{"formula": "W2Ru", "sg": "I4/mmm", "xc": "DFT (LDA)", "volume [Å³ per atom]": 14.9}
{"formula": "Ni4Mg2In5Sn", "sg": "P-42m", "xc": "SOGGA", "volume [Å³ per atom]": 18.8}
{"formula": "MoCl3 (molybdenum(III) chloride)", "sg": "Pm-3m", "xc": "MS-PBEl", "volume [Å³ per atom]": 27.6, "observed": "MoCl3 (C2/c): volume = 22.32 Å³/atom (diffraction)"}
{"formula": "Sc5MgIn6", "sg": "Immm", "xc": "DFT-r2SCAN", "volume [Å³ per atom]": 22.2}
{"formula": "Sn3Ge3Si2", "sg": "R3m", "xc": "DFT-r2SCAN", "volume [Å³ per atom]": 26.5}
{"formula": "CsCr2Te4", "sg": "P2/m", "xc": "DFT-r2SCAN", "volume [Å³ per atom]": 35.2}
{"formula": "K2CrO4", "sg": "Pnma", "xc": "DFT-r2SCAN", "volume [Å³ per atom]": 16.5, "observed": "volume = 16.84 Å³/atom (diffraction)"}
{"formula": "Ti3Nb2C4", "sg": "C2/m", "case": "biaxially strained by -3.6% in the (010) plane", "xc": "DFT-PBEsol", "volume [Å³ per atom]": 10.8}
{"formula": "ZnFeGeO4", "sg": "P4_122", "xc": "r2SCAN+U", "volume [Å³ per atom]": 10.6}
{"formula": "Sr2Pd4InSn", "sg": "P-3m1", "xc": "DFT-r2SCAN", "volume [Å³ per atom]": 23.9}
{"formula": "YSbO2F2", "sg": "P-4m2", "xc": "DFT-PBEsol", "volume [Å³ per atom]": 13.4}
{"formula": "Sc5In4Sn", "sg": "P4/mmm", "xc": "DFT-PBEsol", "volume [Å³ per atom]": 21.7}
{"formula": "Ti3S", "sg": "P4_2/n", "xc": "DFT-r2SCAN", "volume [Å³ per atom]": 14.9}
{"formula": "MgBe2Te3", "sg": "Cc", "xc": "DFT-HSE06", "volume [Å³ per atom]": 25.7}
{"formula": "sodium vanadium jarosite (NaV3(SO4)2(OH)6)", "xc": "r2SCAN+U", "volume [Å³ per atom]": 9.9, "observed": "volume = 9.85 Å³/atom (16 K, diffraction)"}
{"formula": "Co3SnSi", "sg": "P-6m2", "xc": "DFT-r2SCAN", "volume [Å³ per atom]": 13.6}
{"formula": "La4NiAu3", "sg": "Pmm2", "xc": "DFT-r2SCAN", "volume [Å³ per atom]": 26.6}
{"formula": "SrGa2Si2O8", "sg": "P2_1/c", "xc": "DFT-r2SCAN", "volume [Å³ per atom]": 13.8, "observed": "SrGa2Si2O8 (C2/c): volume = 13.97 Å³/atom (diffraction)"}
{"formula": "HfGeO4", "sg": "I41/a", "xc": "DFT-HSE06", "volume [Å³ per atom]": 10.3, "observed": "volume = 10.34 Å³/atom (diffraction)"}
{"formula": "Ti2Rh3Au", "sg": "P2/m", "xc": "DFT-PBEsol", "volume [Å³ per atom]": 14.5}
{"formula": "Tl3VO4 (thallium(I) orthovanadate)", "sg": "Imm2", "xc": "DFT-r2SCAN", "volume [Å³ per atom]": 19.7}
{"formula": "thortveitite-type indium digermanate", "xc": "MACE-MPA-0 (machine-learned potential)", "volume [Å³ per atom]": 13.5, "observed": "volume = 12.54 Å³/atom (diffraction)"}
{"formula": "PrPt", "sg": "Pnma", "xc": "SCAN", "volume [Å³ per atom]": 24.1}
{"formula": "TmY7Ac8O24", "sg": "P-1", "xc": "DFT-r2SCAN", "volume [Å³ per atom]": 15.9}